First-principles data

According to r²SCAN+rVV10, amorphous Si64C26N10 at 2.417 g/cm³ (remark: a learned potential made the glass) has a phonon entropy Sph (T = 300 K) of 1.67 k_B per atom and a zero point energy EZP of 86.4 meV per atom.
At the r²SCAN+rVV10 level, Ba2BiMnS5 (space group Cmc21) shows a vibrational entropy at 50 K of 50.4 J/(mol K), a vibrational entropy at 100 K of 130.5 J/(mol K), a vibrational entropy at 200 K of 253.8 J/(mol K), a vibrational entropy at 298 K of 335.7 J/(mol K), a vibrational entropy at 600 K of 487.8 J/(mol K) and a vibrational entropy at 1000 K of 601.2 J/(mol K).
According to PBEsol+DMFT, the Mo-Co compound Mo6Co7 (space group R-3m) (pressurized to 4.5 GPa) has a Sommerfeld coefficient γ of 54.35 mJ/(mol K²).
According to r2SCAN, Cu3AsS4 (space group Pmn21) has a constant-volume heat capacity at 50 K of 52.8 J/(mol K), a constant-volume heat capacity at 100 K of 109.6 J/(mol K), a constant-volume heat capacity at 200 K of 164.0 J/(mol K), a constant-volume heat capacity at 298 K of 181.6 J/(mol K), a constant-volume heat capacity at 600 K of 195.2 J/(mol K) and a constant-volume heat capacity at 1000 K of 197.6 J/(mol K). In the lab, it shows a heat capacity of 190 J/(mol K) (298.15 K, quasi-adiabatic calorimetry).
According to PBEsol+DMFT, the Nb-Mn-Ni compound NbMn8Ni3 (space group P3m1) has a Sommerfeld coefficient γ of 70.18 mJ/(mol K²).
According to a learned potential, harmonic, at constant volume, on a structure that the potential relaxed and DFT didn't, Zr2Ta2C3 (zirconium tantalum carbide) (space group C2/m) has a lattice specific heat Cv at 298 K (harmonic phonons, ML potential) of 130.9 J/(mol K).
At the r2SCAN level, AcAg2Ge2 (actinium silver germanide) (space group I4/mmm) shows an energy above the convex hull of 0.0 meV per atom, a cohesive energy (E_coh) of 3.89 eV per atom, a DOS at the Fermi level of 0.25 per eV per atom, a bare Sommerfeld coefficient of 3.00 mJ/(mol K²), a density of 8.86 g/cm^3 and a SOC-corrected formation energy of -0.486 eV per atom.
At the r2SCAN level, the Gd-Cu-Sn compound Gd3Cu4Sn4 (space group Immm) shows an energy above the convex hull of 0.0 meV per atom, a cohesive energy (E_coh) of 4.24 eV per atom, a DOS at the Fermi level of 0.21 per eV per atom, a bare Sommerfeld coefficient of 5.5 mJ/(mol K²), a density of 8.67 g/cm^3 and a SOC-corrected formation energy of -0.540 eV per atom.
According to PET-OMAD-S (machine-learned potential), CaMg2Sb2 (space group P-3m1) (at 4 GPa) has a lowest ω_opt(Γ) (< 0 if imaginary) of 86.10 cm⁻¹, a mean coefficient of linear thermal expansion at room temperature of 11.51 ppm/°C, an α⊥c(300 K) of 5.211 ppm/°C, an αc at room temperature of 24.09 ppm/°C, a mode-averaged Grüneisen parameter at room temperature of 1.294 and a constant-pressure heat capacity (Cp) at room temperature of 118.30 J/(mol K).
At the r2SCAN level, the Ta-Co-Al compound TaCo6Al5 (space group Cmmm) shows an energy above the convex hull of 32 meV per atom, a cohesive energy (E_coh) of 5.02 eV per atom, a DOS at the Fermi level of 0.32 per eV per atom, a bare Sommerfeld coefficient of 8.9 mJ/(mol K²), a density of 7.72 g/cm^3 and a SOC-corrected formation energy of -0.495 eV per atom.
At the PBEsol+DMFT level, Cu3Au-type VIr3 shows a Sommerfeld coefficient γ of 5.560 mJ/(mol K²).
At the r2SCAN level, Li4Nd3Ge4 (lithium neodymium germanide) (space group Immm) shows an energy above the convex hull of 0.0 meV per atom, a DOS at the Fermi level of 0.24 per eV per atom, a bare Sommerfeld coefficient of 6.1 mJ/(mol K²) and a density of 5.59 g/cm^3.